Pb2TaMoO6 [C2/m] | r2SCAN+U | volume: 13 Å^3/atom
CaGa2Te4 [I422] | DFT-r2SCAN | volume: 32 Å^3/atom
CsAg2P4 [I4/mmm] | DFT-r2SCAN | volume: 23 Å^3/atom
potassium metatitanate (K2TiO3) [Cmc21], no spin | r2SCAN+U | volume: 19 Å^3/atom
CsSnF3 [R3m] | DFT-r2SCAN | volume: 23 Å^3/atom [experiment: CsSnF3 (P21/c): volume 22.72 Å³/atom (296 K, diffraction)]
AlBN2 [P3m1], -1.2% biaxial strain in the (10-10) plane | DFT-PBEsol | volume: 8 Å^3/atom
lutetium oxyhydride (LuHO) [P4/nmm] | vdW-DF-cx | volume: 10 Å^3/atom
InGaNSb [Pmm2] | DFT-PBE | volume: 22 Å^3/atom
Ti2NbN3 [P63/mmc] | DFT-r2SCAN | volume: 10 Å^3/atom
Pb3O2(OH)2 [P-421c] | r2SCAN+rVV10 | volume: 16 Å^3/atom
CaMg2As2 [P-3m1], at 4 GPa | DFT (LDA) | volume: 21 Å^3/atom [experiment: CaMg2As2 (P-3m1) at ambient pressure: volume 23.26 Å³/atom (diffraction)]
indium (In) [I4/mmm] | DFT-PBEsol | volume: 26 Å^3/atom [experiment: volume 26.14 Å³/atom (diffraction)]
Nb3Ru2Al [P4/mmm] | DFT-r2SCAN | volume: 16 Å^3/atom
Ca6WMoO12 [R-3] | DFT-r2SCAN | volume: 14 Å^3/atom
K2AcNb2O7 [I4/mmm] | DFT-r2SCAN | volume: 15 Å^3/atom
rock-salt rubidium iodide | DFT-PBEsol | volume: 48 Å^3/atom [experiment: volume 49.21 Å³/atom (diffraction)]